Calculated properties

- FeCo₃Pd₂ [P3̄m1, no. 164], (101̄0) face, thickness t = 9.0 Å: r2SCAN meta-GGA electronic density of states near the Fermi level (within about 0.2 eV) 0.746 states/eV per atom, DOS spin polarization near E_F -64.75 %, largest atomic spin magnetic moment 3.028 μ_B
- AgMgGaSe₃ [Cm, no. 8]: r2SCAN+rVV10 valence-band separation E_v1 − E_v2 0.60 eV
- film of TiW (100) [Fd3̄m] [bcc (100)] on NaH (100) [Fm3̄m]: r2SCAN+rVV10 with HSE06 band edges (remark: this method failed a lab check: a barrier's change between two metals on one substrate) electron barrier height 1.00 eV, hole barrier height 3.89 eV
- NpWO₆ [R3̄, no. 148]: r2SCAN+U V/N 14.4 Å^3/atom
- MgCoO₂ [P2₁/m, no. 11]: r2SCAN+U density-of-states mass of conduction electrons 8.2 m_e, conduction-band effective DOS at room temperature 5.9e+20 cm^-3, splitting between the lowest CB and the next like-spin CB 0.08 eV, hole effective mass m_h* 7.7 m_e, m*_DOS,h 12 m_e, effective density of states in the valence band at room temperature 1.1e+21 cm^-3
- YPt₃Zn₂ [P6/mmm, no. 191]: r2SCAN meta-GGA PDOS(E_F) of yttrium 4d orbitals per eV per atom of Y 0.76, PDOS(E_F) of platinum 5d orbitals per eV per atom of Pt 0.23, PDOS(E_F) of zinc 3d orbitals per eV per atom of Zn 0.018
- AuOF [R-3], interstitial H: HSE06 hybrid DFT ε(+1/0) − E_v 1.65 eV, E_c − ε(+1/0) 1.58 eV
- La₂FeInO₆ [P2₁/c, no. 14]: HSE06 hybrid DFT theoretical band gap E_g 3.51 eV
- Nb₁₁W [Immm, no. 71]: r2SCAN meta-GGA DOS(E_F) 1.23 per eV per atom
- Cu3NbTeSe3 [R3m]: r2SCAN meta-GGA mean phonon frequency ⟨ω⟩ for Cu atoms 132 1/cm, mean phonon frequency ⟨ω⟩ for Nb atoms 225 1/cm, mean phonon frequency ⟨ω⟩ for Te atoms 121 1/cm, mean phonon frequency ⟨ω⟩ for Se atoms 160 1/cm
- L10 FePt [P4/mmm]: r2SCAN meta-GGA heat of formation -0.34 eV atom⁻¹ [experiment: formation enthalpy -45.9 kJ/mol]
- Ta₅Cr₂ [R3̄m, no. 166]: DFT-LDA electronic density of states near the Fermi level (within about 0.2 eV) 1.080 states/eV per atom
- ZrNb₃C₄ [R3̄m, no. 166]: r2SCAN meta-GGA plasma energy ħω_p 5.6 eV, root-mean-square Fermi velocity 0.65 ×10⁶ m/s, total DOS at the Fermi level (both spins) 0.33 per eV per atom, dimensionless electron–phonon coupling (EPC) strength λ 0.90, transport electron-phonon coupling constant 1.10, energy below which phonons contribute 50% of the transport coupling constant λ_tr 20 meV
- wurtzite BeO [P63mc], +3.6% shear strain between [0001] and [1-100]: r2SCAN meta-GGA mean nearest-neighbour (NN) spacing 1.636 Å, shortest center-to-vertex distance in the Be coordination polyhedron 1.634 Å, maximum distance from Be to its first-shell neighbors 1.659 Å
- AlGaNP [P1], +2.25% uniaxial strain along [100]: DFT-LDA V/N 15.1 Å^3/atom
- double perovskite Ca₂CoTeO₆: r2SCAN+U shear modulus 67 GPa, Young's modulus (Y) 176 GPa
- SrCo(AsO4)(OH) [P212121]: r2SCAN+U main component V_zz of the EFG tensor at Sr -5.62 ×10²¹ V/m², Sr-site field-gradient asymmetry parameter 0.21, absolute value of the nuclear quadrupole coupling constant of strontium 41.5 MHz, highest NQR transition frequency for Sr 6.89 MHz, main component V_zz of the EFG tensor at Co 10.3 ×10²¹ V/m², Co-site field-gradient asymmetry parameter 0.30
- AgCu₂TaSe₄ [P4̄2m, no. 111], hole transport: HSE06 + SOC (S²σ/τ)_max at room temperature 9.5 ×10¹⁰ W/(m K² s), (S²σ/τ)_max at T = 600 K 27 ×10¹⁰ W/(m K² s), (S²σ/τ)_max at T = 900 K 44 ×10¹⁰ W/(m K² s)
- BaFeF4 [Cmc21]: r2SCAN+U maximum local moment m_max 3.42 μ_B, J_s 0.00 T, min(E_non-FM) − E_FM -19 meV per magnetic atom [experiment: ordered moment 4.1 μB (for Fe, 4.2 K)]
- Pt₃Ga₂S₂ [R3̄m, no. 166]: r2SCAN meta-GGA DOS(E_F) 0.32 per eV per atom
- Ba₂PdSn₃ [Fmmm, no. 69]: r2SCAN meta-GGA DOS(E_F) 0.54 per eV per atom
- Ti₃O₃N₂ [Cm, no. 8]: r2SCAN meta-GGA largest phonon frequency in the Brillouin zone 864 1/cm, highest zone-center longitudinal optical phonon frequency 864 1/cm, average phonon frequency ⟨ω⟩ 408 1/cm, Debye temperature from the mean lattice vibrational frequency 782 K, maximum phonon gap 0 1/cm, energy of zero-point lattice vibrations 75.8 meV per atom
- Lu₂SiO₅ (lutetium orthosilicate) [P2₁/c, no. 14], electron transport: r2SCAN + SOC S (600 K, doping 1e+18 cm⁻³) -489 μV K⁻¹, S (600 K, doping 1e+19 cm⁻³) -294 μV K⁻¹, S (600 K, doping 1e+20 cm⁻³) -121 μV K⁻¹
- MgCd₂ZnSe₄ [Pmm2, no. 25]: DD-r2SCANH theoretical minimum direct energy gap 2.656 eV